Experiments find that ReH4C3N2Cl4 (Pbcn, Z = 8, 223 K, diffraction) has a volume of the unit cell of 1600 Å³.
Experiment gives ScRuSi (hexagonal Fe2P-type (ZrNiAl-type), P-62m, 9 atoms per cell, 300 K, powder XRD) a volume of the unit cell of 138 Å³.
Experiments find that NaLaSe2O6 (P21/c, Z = 4, diffraction) has a volume of the unit cell of 586 Å³.
Experiment gives CeIr2 (C15 Cu2Mg type, Fd-3m, 24 atoms per cell) a volume of the unit cell of 434 Å³.
Experiment gives LiMgAs (F-43m, 12 atoms per cell, experimental value quoted from Pearson's Handbook) a volume of the unit cell of 237 Å³.
Experiment gives C9H9O (P-1, 38 atoms per cell, 173 K, diffraction) a volume of the unit cell of 347 Å³.
Experiments find that InSb (zincblende, F-43m, 8 atoms per cell, 298 K) has a volume of the unit cell of 273 Å³.
Experiment gives Pt5Se4 (P21/c, Z = 2, diffraction) a volume of the unit cell of 330 Å³.